{"compound": "SnBiBS₄", "space_group": "P2₁, no. 4", "method": "r2SCAN+rVV10 shifted to the HSE06 gap", "theoretical absorption threshold measured from the band-gap energy [eV]": 0.49, "direct optical absorption onset E_onset at 10 μm⁻¹ [eV]": 2.91, "α_direct at λ = 589 nm [per μm]": 0.00, "limiting efficiency of a 0.5-micrometre-thick solar cell based on the direct absorption spectrum [%]": 10.3}
{"compound": "PtNiAgO₄", "space_group": "Imma, no. 74", "method": "r2SCAN+U", "4d-projected local density of states at the Fermi level per eV per silver atom": 0.40, "3d-projected local density of states at the Fermi level per eV per nickel atom": 0.15, "5d-projected local density of states at the Fermi level per eV per platinum atom": 0.21, "2p-projected local density of states at the Fermi level per eV per oxygen atom": 0.22}
{"compound": "ScGeTaO₆", "space_group": "P4₂nm, no. 102", "system": "at 300 K", "method": "DFT-r2SCAN", "median mean free path of heat carriers [nm]": 60, "median group speed of heat-conducting phonon modes [km s⁻¹]": 3.5, "median τph (heat carriers) [ps]": 12}
{"compound": "Ba₃BO₃As", "space_group": "P6₃/mmc, no. 194", "system": "holes in the valence band", "method": "r2SCAN + spin-orbit coupling", "thermopower at 300 K for a doping level of 1e+18 cm⁻³ [μV/K]": 642, "thermopower at 300 K for a doping level of 1e+19 cm⁻³ [μV/K]": 443, "thermopower at 300 K for a doping level of 1e+20 cm⁻³ [μV/K]": 245, "thermopower at 300 K for a doping level of 1e+21 cm⁻³ [μV/K]": 55}
{"compound": "GeSi3O8", "space_group": "Pmmm", "method": "DFT (LDA)", "V/N [Å³ per atom]": 8.1}
{"compound": "Zn2SiO5", "space_group": "Imm2", "system": "at 300 K", "method": "DFT-r2SCAN", "phonon frequency below which 50% of the heat is carried for a grain size of 100 nm [cm^-1]": 58, "phonon frequency below which 90% of the heat is carried for a grain size of 100 nm [cm^-1]": 138}
{"compound": "ZrMnSi2", "space_group": "Immm", "system": "(011) surface, ending in half a plane of Si over Zr", "method": "DFT-r2SCAN", "vacuum work function [eV]": 3.62}
{"compound": "Sn₄Ge₄SeS₇", "space_group": "P2₁, no. 4", "method": "rev-vdW-DF2", "V/N [Å³ per atom]": 23.1}
{"compound": "In₃GaAs₄", "space_group": "P3̄m1, no. 164", "system": "+3% shear strain between [1-100] and [0001]", "method": "DFT-PBEsol", "softest optical mode frequency at q = 0 (negative if unstable) [cm^-1]": 40.80}
{"compound": "Ni5Zn6", "space_group": "Immm", "method": "DFT-r2SCAN", "shortest Ni–Zn bond length [Å]": 2.42}
{"compound": "InScY₂Na₄S₈", "space_group": "C2/m, no. 12", "system": "+2% biaxial strain in the (100) plane", "method": "WC", "theoretical energy band gap [eV]": 1.06}
{"compound": "PbO", "space_group": "Pnma, no. 62", "method": "r2SCAN+rVV10 shifted to the HSE06 gap", "index of refraction along a at a wavelength of 589 nm": 2.62, "b-axis refractive index at 589 nm": 2.82, "refractive index nc at 589 nm": 2.78, "measured": "PbO (P4/nmm): refractive index 2.665 (at 671 nm, in the basal plane), refractive index 2.535 (at 671 nm, along c)"}
{"compound": "ZnBi₂F₈", "space_group": "C2/m, no. 12", "system": "electron carriers", "method": "HSE06 + spin-orbit coupling", "largest ratio of power factor to scattering time at 300 K [×10¹⁰ W/(m K² s)]": 11, "largest ratio of power factor to scattering time at 600 K [×10¹⁰ W/(m K² s)]": 21, "largest ratio of power factor to scattering time at 900 K [×10¹⁰ W/(m K² s)]": 29}
{"compound": "BeMg₇Se₈", "space_group": "P3m1, no. 156", "method": "PET-OMat-S+D3(BJ) (machine-learned potential)", "aggregate shear-wave velocity VS [km s⁻¹]": 2.165, "Debye characteristic temperature from elastic data [K]": 249.7}
{"compound": "Ca₂Ge", "space_group": "Pnma, no. 62", "system": "N_Ge, in the growth that favours it most", "method": "r2SCAN with HSE06 band edges", "defect formation energy with EF halfway between the VBM and CBM [eV]": 1.23}
{"compound": "tilasite (CaMgAsO₄F)", "system": "Mo_As", "method": "r2SCAN with HSE06 band edges", "300 K emission peak width (FWHM) for capture of a VBM hole by the 0 charge state [eV]": 0.88}